DFT results

Lithium on the magnesium site (Li<sub>Mg</sub>) in ordered Mg<sub>0.75</sub>Zn<sub>0.25</sub>O in #8 (Wyck. 2a, frac. coords. 0.25 0 0.92, most defect-favoring growth limit) was studied in r²SCAN with HSE06 band edges (remark: further charges may be stable), where its defect formation enthalpy with the Fermi energy at midgap equals 0.64 eV. Within r²SCAN with HSE06 band edges, Al on Ge's site in kesterite Ag2ZnGeS4 in I-4 is found to have an E(1-/0) - E<sub>VBM</sub> of 0.12 eV and an E<sub>CBM</sub> - E(1-/0) of 2.04 eV. Within PBEsol, zirconium on the scandium site (Zr<sub>Sc</sub>) in ScAu<sub>2</sub>AgGa<sub>2</sub> in #164 (1 out of 6) is found to have a density of states N(E) averaged over approximately E<sub>F</sub> ± 0.4 eV of 0.448 states/eV per atom. An antimony-on-tin antisite defect (Sb<sub>Sn</sub>) in MgSnSb<sub>2</sub> in #122 was studied in r²SCAN+rVV10 with HSE06 band edges, where its photoluminescence linewidth at 300 K for recombination of a valence-band hole with the defect in charge state 0 equals 0.18 eV. In<sub>2</sub>Ga<sub>17</sub> in #166 was studied in r2SCAN, where its N(E<sub>F</sub>) equals 0.38 per eV per atom. Within r²SCAN with HSE06 band edges, fluorine in an interstitial position (F<sub>i</sub>) in C in #227 (in the growth limit that most favours this defect) is found to have a formation energy in the +1 charge state with the Fermi level at the valence band maximum of 10.59 eV and a formation energy in the 0 charge state with the Fermi level at the valence band maximum of 13.98 eV. Within LDA, TaNb<sub>2</sub>C<sub>2</sub> in #166 is found to have a density of states N(E) averaged over approximately E<sub>F</sub> ± 0.2 eV of 0.383 states/eV per atom. Within HSE06, L12 PdCu<sub>3</sub> in #221 (remark: doubtful: it includes the strain energy of another functional's geometry) is found to have a formation energy of -0.2 eV atom⁻¹. Y<sub>2</sub>PtSn<sub>2</sub> in #12 was studied in r2SCAN, where its calculated band gap equals 0.0 eV. Sr<sub>2</sub>CuO<sub>2</sub>Se in #123 was studied in r2SCAN, where its V/N equals 18 Å^3/atom. Within HSE06, the (11-20) surface of RuIr2Si2 in P-3m1 (11.9 Å film) is found to have a density of states N(E) averaged over approximately E<sub>F</sub> ± 0.2 eV of 0.389 states/eV per atom. Mg<sub>2</sub>NiO<sub>4</sub>(201) surface in #65 (spin-unpolarized) was studied in r2SCAN, where its specific surface energy equals 1.2 J/m^2. Within r²SCAN+rVV10, Sr2RhN in P4/mmm is found to have an ε″ (interband, 0.5 eV) of 16, an ε″ (interband, 0.75 eV) of 13, an ε″ (interband, 1 eV) of 16, an ε″ (interband, 1.25 eV) of 7.7, an ε″ (interband, 1.5 eV) of 5.5 and an ε″ (interband, 2 eV) of 7.0. Zr2N2Po in P-3m1 was studied in HSE06, where its calculated band gap equals 0.0 eV. Within r²SCAN+rVV10, CsAsCl4 in P21 is found to have a formation energy of -1.4 eV atom⁻¹. Within r²SCAN + spin-orbit coupling, CB electrons in ZnBeTe<sub>2</sub> in #122 is found to have a maximum PF/τ at 300 K of 16 ×10¹⁰ W/(m K² s), a maximum PF/τ at 600 K of 57 ×10¹⁰ W/(m K² s) and a maximum PF/τ at 900 K of 110 ×10¹⁰ W/(m K² s). Within r2SCAN, LaOs<sub>2</sub>B<sub>2</sub> in #70 is found to have a (ρλ)_max (worst transport axis) of 42.9 ×10⁻¹⁶ Ω m². Within r2SCAN, Mn4Fe2Ga3 in I4/mmm is found to have a shear modulus of 37 GPa and a Young's modulus (Y) of 98 GPa. Ni<sub>2</sub>AuSn<sub>4</sub> in #166 was studied in r2SCAN, where its ω<sub>p</sub> equals 5.75 eV, its v<sub>F</sub>,rms equals 8.28 ×10⁵ m/s, its ρ<sub>0λ</sub> product equals 13.1 ×10⁻¹⁶ Ω m², its lowest free-carrier plasma energy equals 4.18 eV, its ω<sub>p</sub>,max equals 6.39 eV and its product of resistivity and electron mean free path along the most favourable axis equals 10.6 ×10⁻¹⁶ Ω m². ordered In<sub>0.75</sub>Ga<sub>0.25</sub>P in #121 was studied in the study of doping limits (r²SCAN+rVV10, against HSE06's band edges), where its p-type Fermi level limit above E<sub>v</sub> equals -0.41 eV, its CBM energy minus n-type Fermi-level pinning energy equals -0.55 eV and its lower of the n-type and p-type doping limits equals -0.55 eV. A fluorine vacancy (V<sub>F</sub>) in Ba<sub>3</sub>Sc(CO<sub>3</sub>)F<sub>7</sub> in #63 (16h position, fractional coordinates 0.12, 0.24, 0.5) was studied in HSE06, where its E(0/1+) - E<sub>VBM</sub> equals 5.90 eV, its E<sub>CBM</sub> - E(0/1+) equals 1.25 eV, its E(1-/0) - E<sub>VBM</sub> equals 6.61 eV and its E<sub>CBM</sub> - E(1-/0) equals 0.54 eV. a Cd<sub>0.8125</sub>Hg<sub>0.1875</sub>Se/ZnTe heterostructure, pseudomorphic on ZnTe(110) was studied in HSE06 + spin-orbit coupling, where its conduction band step from Cd0.8125Hg0.1875Se to ZnTe equals 1.54 eV, its valence band step from ZnTe to Cd0.8125Hg0.1875Se equals -0.584 eV, its calculated band gap E<sub>g</sub> of Cd0.8125Hg0.1875Se equals 1.03 eV and its calculated band gap E<sub>g</sub> of ZnTe equals 1.99 eV. Within PBEsol, ordered MgS<sub>0.2</sub>Se<sub>0.8</sub> in #44 is found to have a formation energy of -1.3 eV atom⁻¹. AlN was studied in r²SCAN, Reuss's bound at 300 K, where its compression modulus equals 204 GPa. Experimentally, it has a bulk modulus of 211 GPa. Within r²SCAN+rVV10, KPuSn<sub>2</sub>Br<sub>8</sub> in #10 is found to have a formation energy of -1.3 eV atom⁻¹. A neutral iron vacancy (V<sub>Fe</sub>) in D03 Fe<sub>3</sub>Al (Wyckoff position 8c at (0.25, 0.25, 0.25), Fe-rich limit) was studied in r2SCAN, where its energy of formation with atoms fixed at their unrelaxed positions equals 1.45 eV and its change in total magnetic moment equals -1.8 Bohr magnetons. Within r2SCAN, Ni<sub>4</sub>PdAu in #216 is found to have an ω<sub>p</sub> of 4.86 eV, a v<sub>F</sub>,rms of 3.55 ×10⁵ m/s, a ρ<sub>0λ</sub> product of 9.90 ×10⁻¹⁶ Ω m² and a charge-current spin polarization P<sub>j</sub> of 38 %. VSb(SeO<sub>3</sub>)<sub>4</sub> in #14 was studied in r2SCAN, where its electric field gradient V<sub>zz</sub> at V equals 7.67 ×10²¹ V/m², its asymmetry parameter of the electric field gradient at V equals 0.34, its V quadrupolar coupling constant C<sub>Q</sub> (absolute value) equals 9.65 MHz, its highest-frequency V NQR line equals 2.04 MHz, its electric field gradient V<sub>zz</sub> at Sb equals -5.07 ×10²¹ V/m² and its asymmetry parameter of the electric field gradient at Sb equals 0.30. Within r2SCAN, LuRhAl in #62 is found to have a relative increase in electrical resistivity with temperature at 300 K of 0.35 % per K, a 77 K resistivity of 7.2 μΩ·cm, an electrical resistivity ρ at 300 K of a 8 nm wire oriented along the most favourable of the three axes of 34 μΩ·cm, an electronic mean free path λ at T = 300 K weighted by contribution to the current of 5.1 nm, a Drude momentum relaxation time at 300 K of 8.5 fs and an electronic part of the thermal conductivity at 300 K derived from the electrical resistivity via the W–F law of 19 W/m·K. Within r2SCAN, the (10-1) surface of Sc3PtGe3 in C2/m is found to have a specific surface energy of 1.4 J/m^2. Within r2SCAN, Hf<sub>3</sub>Ni<sub>4</sub>Sb<sub>2</sub>As<sub>2</sub> in #121 is found to have a formation energy relative to the convex hull of 49 meV/atom, a cohesive energy E<sub>c</sub> of 5.09 eV atom⁻¹, a crystallographic density D<sub>x</sub> of 9.51 g/cm^3 and a ΔH<sub>f</sub> (incl. SOC) of -0.681 eV atom⁻¹. CoPt in C2/m was studied in r2SCAN, where its average partial charge on cobalt by Bader partitioning equals 0.50 e and its average partial charge on platinum by Bader partitioning equals -0.50 e.